DFT results

At the HSE06 level, Cl$_{9}$Rb$_{3}$Ti$_{2}$ (Cmc2$_{1}$) shows an electronic permittivity of 2.97, a refractive index of 1.72, a birefringence of 0.067, a reflectance below the gap of 0.070 and an electronic polarisability of 35.6 Å³ per formula unit.
According to HSE06, Cu on Zn's site in wurtzite ZnS (P63mc) (remark: further charges may be stable) has a zero phonon line (electron capture at charge 0) of 2.37 eV, a relaxation energy (electron capture at charge 0) of 0.23 eV, a mean phonon energy (electron capture at charge 0) of 34 meV, a lower bound on the Huang Rhys factor (electron capture at charge 0) of 6.9, a classical barrier to nonradiative capture (electron capture at charge 0) of 4.89 eV and an emission peak if radiative (electron capture at charge 0) of 2.14 eV.
At the r2SCAN + SOC level, Ca3GeO (Pnma) (remark: The undoped crystal's own electrons and holes change the coefficient by 10 μV/K or more up to 10¹⁸ per cm³ at 600 K and up to 10¹⁹ at 900 K, and the second set's often at heavier doping and lower temperature too. Those values hang on the gap, and on giving electrons and holes the same relaxation time. r2SCAN usually makes a gap too narrow. HSE06 gives these bands a gap of 0.65 eV) shows a undoped conductivity over relaxation time (600 K) of 0.094 ×10¹⁸ per Ω m s and a undoped conductivity over relaxation time (900 K) of 0.62 ×10¹⁸ per Ω m s.
According to r2SCAN+rVV10, Ag$_{2}$Br$_{7}$RbZn$_{2}$ (R32) has a distance to the next valence band of 0.00 eV.
According to HSE06, Sr3PbH2 (Cmcm) (on the lattice of Ca3PbH2) has a calculated smallest direct gap of 0.582 eV, a shear modulus (Hill average) of 25.45 GPa, a Young's modulus (Hill average) of 66.59 GPa, a Poisson's ratio (Hill average) of 0.308, a longitudinal speed of sound in a polycrystal of 3.971 km/s and a transverse speed of sound in a polycrystal of 2.091 km/s.
At the r2SCAN level, Ag$_{2}$CdS$_{3}$SiTe (Cm) (calculated at 300 K) shows a median free path (heat carriers) of 22 nm, a median speed (heat carriers) of 1.5 km/s and a median lifetime (heat carriers) of 13 ps.
At the r2SCAN level, InSb$_{2}$Zr$_{2}$ (P4/mbm) shows a states at the Fermi level of 0.51 per eV per atom.
According to r2SCAN, BeSi$_{3}$Yb$_{2}$ (Fmmm) has a formation energy of -0.62 eV per atom.
According to r2SCAN, Ag$_{2}$In$_{2}$S$_{6}$Si (Cc) (calculated at 300 K) has a median free path (heat carriers) of 46 nm, a median speed (heat carriers) of 1.7 km/s and a median lifetime (heat carriers) of 22 ps.
According to r2SCAN+U and HSE06, MoO$_{4}$Sn (I4$_{1}$md) has a static dielectric constant of 17.5.
At the HSE06 level, Si-site La in glassy silicon-oxygen (33.3 at.% Si and 66.7 at.% O) (arithmetic mean over sites) (remark: this method failed its lab check; a learned potential made the glass; HSE06 spreads holes too much in silica) shows a transition level above valence band (0/-1) of 2.52 eV and a transition level below conduction band (0/-1) of 4.98 eV.
According to r2SCAN, alluaudite-type As$_{3}$Cu$_{4}$NaO$_{12}$ has an electron mass (at 9° from the normal to the bc plane) of 4.7 m_e.
At the r2SCAN with HSE06 band edges level, interstitial F in alpha-yttrium fluorosulfide (under the most favorable growth conditions for the defect) shows a formation energy with Fermi level in mid gap of 2.63 eV.
At the r2SCAN+rVV10 level, Au$_{2}$GeInTe$_{4}$ (I$\bar{4}$) shows a states at Fermi level with spin-orbit coupling of 0.46 per eV per atom.
At the r2SCAN level, In-site Cd (site 2 of 2) in In$_{5}$Ti$_{2}$ (P4/mbm) (substitution level 1/20) shows a density of states within about 0.4 eV of the Fermi level of 0.653 states/eV per atom.
According to r2SCAN, Ga$_{4}$Ir$_{5}$Ti (P4/mmm) has a magnetic moment of 0.00 μB per atom.
At the r2SCAN + SOC level, BrClSSn$_{2}$ (P2/c) shows a r2SCAN gap with the coupling of 1.07 eV.
At the r2SCAN level, RbDy(SO$_{4}$)$_{2}$ (rubidium dysprosium sulfate) (Pnna) (calculated at 300 K) shows a median speed (heat carriers along the worst direction) of 1.2 km/s and a median lifetime (heat carriers along the worst direction) of 10 ps.
According to r2SCAN, La8RuAl2 (C2/m) has an elastic constant (C11) of 61.4 GPa, an elastic constant (C12) of 29.1 GPa, an elastic constant (C13) of 29.5 GPa, an elastic constant (C22) of 65.6 GPa, an elastic constant (C23) of 29.8 GPa and an elastic constant (C33) of 73.4 GPa.
Experimentally, Ru (P63/mmc) has a volume of 13.55 Å³/atom (diffraction). At the MACE-MPA-0 (machine-learned potential) level, hcp ruthenium (P6$_{3}$/mmc) shows a volume of 13.9 Å³ per atom.
According to r2SCAN, GaNd$_{3}$NiSe$_{7}$ (P6$_{3}$) (remark: 4f levels left out) has an energy above hull of 0.0 meV/atom, a density of 6.21 g/cm³ and a net moment without 4f moments of 0.00 μB per formula unit.
At the r2SCAN+rVV10 level, PtSe$_{4}$ (P2$_{1}$/c) shows a mean Bader basin volume (Pt) of 17.9 Å³ and a mean Bader basin volume (Se) of 24.0 Å³.
At the r2SCAN level, CeO$_{20}$Pa$_{9}$ (P$\bar{1}$) shows a sizes of spin moments (with spin-orbit coupling, Ce) of 0.87 μB and a net spin moment (with spin-orbit coupling) of 3.09 μB per formula unit.
According to r2SCAN with HSE06 band edges, P on O's site in Sr3(BO3)P (P63/mmc) (in the growth that favours it most) (remark: further charges may be stable) has a formation energy with Fermi level in mid gap of 2.41 eV.
According to LDA, ordered TiNbSe$_{0.5}$S$_{0.5}$ (Imma) has a density of states within about 0.4 eV of the Fermi level of 0.632 states/eV per atom.
At the r2SCAN+rVV10 with HSE06 band edges level, silicon (100) deposited on zinc germanium nitride (010) shows a valence offset (film less substrate) of 2.27 eV and a conduction offset (film less substrate) of 0.122 eV.
At the HSE06 level, an As–N defect pair ($\mathrm{As_{Ge}}$–$\mathrm{N_{O}}$) in argutite (germanium dioxide) shows a binding energy (positive if they attract) (As_Ge(+1) + N_O(0) → As_Ge–N_O(+1)) of 0.18 eV and a binding energy (positive if they attract) (As_Ge(+1) + N_O(-1) → As_Ge–N_O(0)) of 0.88 eV.
At the HSE06 level, Ba2CuSi2O7 (C2/c) shows a calculated band gap of 3.92 eV.
According to r2SCAN, Rh$_{5}$Sn$_{2}$Y (Immm) has a field gradient Vzz (Y) of 8.47 ×10²¹ V/m², a field gradient's asymmetry (Y) of 0.45, a field gradient Vzz (Sn) of -12.9 ×10²¹ V/m² and a field gradient's asymmetry (Sn) of 0.56.
According to LDA, Al$_{2}$Pd (P$\bar{6}$2m) has a lowest optical phonon at the zone centre (negative if imaginary) of 30.19 cm⁻¹.
According to r2SCAN+rVV10, Se$_{4}$SnZr (Imm2) has a mean on site force constant (Zr) of 171 N/m, a mean on site force constant (Sn) of 86 N/m and a mean on site force constant (Se) of 113 N/m.
According to r2SCAN, InScSn (Cmcm) has a mean Bader basin volume (Sc) of 13.0 Å³, a mean Bader basin volume (In) of 25.6 Å³ and a mean Bader basin volume (Sn) of 30.9 Å³.